{"compound": "monoclinic sodium nickel dioxide", "method": "DFT (r2SCAN)", "net magnetic moment μ [μB per atom]": 0.2}
{"compound": "TaWTeSe3", "space_group": "Pm", "method": "r2SCAN+rVV10", "energy above the convex hull [meV atom⁻¹]": 21, "cohesive energy [eV per atom]": 5.19, "D_calc [g/cc]": 8.87, "formation energy per atom including spin-orbit coupling [eV per atom]": -0.620}
{"compound": "NaLi2MoF6", "space_group": "R-3", "system": "+1.5% uniaxial strain along [0001]", "method": "MACE-MPA-0 (machine-learned potential)", "strain energy [meV atom⁻¹]": 0.808, "σ_uniaxial (tensile > 0) [GPa]": 1.359}
{"compound": "Tl2SnSe2", "space_group": "R-3m", "method": "r2SCAN+rVV10", "D_calc [g/cc]": 7.68, "energy relative to competing phases [meV atom⁻¹]": 24, "cohesive energy [eV per atom]": 3.12, "electronic density of states at the Fermi level N(E_F) [per eV per atom]": 0.02}
{"compound": "Ca2ZrSnN4", "space_group": "P2/m", "method": "MACE-MPA-0 (machine-learned potential)", "lowest q = 0 optical phonon frequency ν_opt (minus sign if imaginary) [cm-1]": 88.22}
{"compound": "Ca5Ge5Si2", "space_group": "C2/m", "method": "DFT (r2SCAN)", "unscreened Drude plasma energy [eV]": 3.00, "lowest bare plasma energy over all polarisations [eV]": 1.91, "lowest-energy plasmon [eV]": 13.87, "fraction of incident sunlight absorbed by an opaque specimen [%]": 49, "visible light transmittance of a 10 nm film [%]": 24, "spectral width of the hyperbolic regime [eV]": 0.00}
{"compound": "silver indium disulfide", "space_group": "R-3m", "system": "S_In, in the growth that favours it most", "method": "r2SCAN with HSE06 band edges", "remark": "further charges may be stable", "ΔE_f(q = +1) with the Fermi energy at the VBM [eV]": 0.75}
{"compound": "Sc3Zn4In2", "space_group": "C2/m", "method": "DFT (r2SCAN)", "average QTAIM atomic volume of Sc [Å³]": 12.5, "average QTAIM atomic volume of Zn [Å³]": 20.2, "average QTAIM atomic volume of In [Å³]": 27.1}
{"compound": "a-Si32.7Y9.2O15.7N42.4", "method": "r2SCAN+rVV10", "remark": "a learned potential made the glass", "average N Born effective charge Z* [e]": -2.50, "average O Born effective charge Z* [e]": -2.15, "average Si Born effective charge Z* [e]": 3.21, "average Y Born effective charge Z* [e]": 3.69}
{"compound": "Hf2Co2Al", "space_group": "Immm", "method": "DFT (r2SCAN)", "spectral width of the hyperbolic regime [eV]": 0.00, "average imaginary part of the interband relative permittivity (800–2500 nm)": 36}
{"compound": "Y2O2(CN2)", "space_group": "P-3m1", "method": "r2SCAN + spin-orbit coupling", "VB spin splitting [meV]": 0.00, "valence-band spin-splitting coefficient α [eV Å]": 0.00, "spin splitting of the conduction band [meV]": 0.00, "coefficient α of the linear-in-k spin splitting in the conduction band [eV Å]": 0.00}
{"compound": "L10 FePt", "space_group": "P4/mmm", "method": "AM05", "remark": "in its own antiferromagnetic order", "net magnetic moment μ [μB per atom]": 0.0, "measured": "net moment 1.7 μB/atom"}
{"compound": "NbWSiC3", "space_group": "P3m1", "system": "+1.6% biaxial strain in the (10-10) plane, other dimensions held", "method": "DFT (r2SCAN)", "lowest q = 0 optical phonon frequency ν_opt (minus sign if imaginary) [cm-1]": 91.75}
{"compound": "LiHgPO4", "space_group": "P-421m", "system": "CB electrons", "method": "HSE06 + spin-orbit coupling", "thermopower S with 1e+18 carriers/cm³ at room temperature [μV/K]": -390, "thermopower S with 1e+19 carriers/cm³ at room temperature [μV/K]": -200, "thermopower S with 1e+20 carriers/cm³ at room temperature [μV/K]": -63}
{"compound": "CsZnPuSe3", "space_group": "Cmcm", "method": "r2SCAN+rVV10", "atomic volume [Å³/atom]": 31}
{"compound": "O-terminated diamond(001) covered by W2B", "method": "DFT (r2SCAN)", "γ_int [J/m²]": -1.38}